DFT results

* NbBa2N3 in Cmce, #64: r²SCAN (remark: has imaginary modes; without LO-TO splitting) highest zone-center phonon 929 cm⁻¹
* Ti4Fe in I4/m, at 6 GPa: HSE06 (remark: without LO-TO splitting) highest zone-center phonon 323 cm⁻¹
* Ag2ZnSnTe3S in Cm: r2SCAN+rVV10 (remark: without LO-TO splitting) highest zone-center phonon 293 cm⁻¹
* AgCr2N in Pmmn, #59: PET-OMat-S (machine-learned potential) (remark: not the ground state; without LO-TO splitting) highest zone-center phonon 557 cm⁻¹
* SiHBr3 in P63, #173, at a pressure of 4 GPa: rVV10 (remark: without LO-TO splitting) highest zone-center phonon 2294 cm⁻¹
* Ag3Sc2Ba in P4/mmm, #123: PBEsol (remark: without LO-TO splitting) highest zone-center phonon 200 cm⁻¹
* SrRbCO3F in P-6m2, #187, biaxially strained by +1% in the (10-10) plane: PBEsol (remark: without LO-TO splitting) highest zone-center phonon 1434 cm⁻¹
* lithium hydroselenide in Cc, #9, -1.6% [001] uniaxial strain: HSE06 (remark: without LO-TO splitting) highest zone-center phonon 2393 cm⁻¹
* Sr5BaSSe3Te2 in Cm, #8, -1.6% [100] uniaxial strain: SevenNet-0 (machine-learned potential) (remark: without LO-TO splitting) highest zone-center phonon 180 cm⁻¹
* ordered AlSb0.25As0.75 in P-43m, #215: r2SCAN+rVV10 (remark: without LO-TO splitting) highest zone-center phonon 395 cm⁻¹
* ordered W0.5Mo0.5Te1.5Se0.5 in P3m1, #156: r2SCAN+rVV10 (remark: without LO-TO splitting) highest zone-center phonon 296 cm⁻¹
* caesium nitrite in Imm2, #44: PBEsol (remark: without LO-TO splitting) highest zone-center phonon 1321 cm⁻¹
* MgAg2GeSe2Te2 in C2, #5: SevenNet-0 (machine-learned potential) (remark: without LO-TO splitting) highest zone-center phonon 245 cm⁻¹
* InKS in P21/m, #11: r²SCAN (remark: without LO-TO splitting) highest zone-center phonon 224 cm⁻¹
* sodium hexafluorophosphate in Fm-3m, #225: r²SCAN (remark: has imaginary modes; without LO-TO splitting) highest zone-center phonon 819 cm⁻¹
* SnGe5P6 in Cm, at 3 GPa: r2SCAN+D3(BJ) (remark: without LO-TO splitting) highest zone-center phonon 394 cm⁻¹
* AlInN2 in P-4m2, +2% uniaxial strain along [100]: r²SCAN (remark: without LO-TO splitting) highest zone-center phonon 634 cm⁻¹
* B2 PdMn, +3.6% shear deformation between [110] and [001]: r²SCAN (remark: not the ground state; without LO-TO splitting) highest zone-center phonon 220 cm⁻¹
* Zn2Ba3As4 in C2/m, #12, with the lattice vectors of Ba3Zn2P4: r²SCAN (remark: without LO-TO splitting) highest zone-center phonon 266 cm⁻¹
* Al2Ga6N5Sb3 in R3m, #160: PET-OMAD-S (machine-learned potential) (remark: without LO-TO splitting) highest zone-center phonon 689 cm⁻¹
* ZrTiSi in P4/nmm: PET-OMat-S (machine-learned potential) (remark: without LO-TO splitting) highest zone-center phonon 332 cm⁻¹
* FeAcKH6 in P3m1, #156: PBEsol (remark: without LO-TO splitting) highest zone-center phonon 1674 cm⁻¹
* InAgZnCa in F-43m, #216: PET-OMAD-S (machine-learned potential) (remark: without LO-TO splitting) highest zone-center phonon 210 cm⁻¹
* NaMnP in P4/nmm: r²SCAN (remark: without LO-TO splitting) highest zone-center phonon 317 cm⁻¹
* indium monoantimonide-I, -1% [110] uniaxial strain: PBEsol (remark: without LO-TO splitting) highest zone-center phonon 175 cm⁻¹; vs experiment: unstrained InSb (F-43m): highest zone-centre phonon = 184.8 cm⁻¹
* Pb4SSe2Te in R3m, +3% biaxial strain in the (11-20) plane, other dimensions held: GFN1-xTB (tight binding) (remark: without LO-TO splitting) highest zone-center phonon 257 cm⁻¹
* fluorite-type platinum dialuminide in Fm-3m, #225, +1.2% [111] uniaxial strain: rev-vdW-DF2 (remark: without LO-TO splitting) highest zone-center phonon 289 cm⁻¹
* Ga5N2Sb3 in R3m, #160: PET-OMat-S (machine-learned potential) (remark: without LO-TO splitting) highest zone-center phonon 574 cm⁻¹
* NbBa2LiO6 in Fm-3m, #225: PBEsol (remark: without LO-TO splitting) highest zone-center phonon 695 cm⁻¹
* LaIrP in I41md: r²SCAN (remark: without LO-TO splitting) highest zone-center phonon 332 cm⁻¹
* RuCa2SbO6 in P21/c, #14: r²SCAN (remark: without LO-TO splitting) highest zone-center phonon 666 cm⁻¹
* ordered Ba0.5Sr0.5ZnSn in P-3m1, #164: PET-OMat-S (machine-learned potential) (remark: without LO-TO splitting) highest zone-center phonon 169 cm⁻¹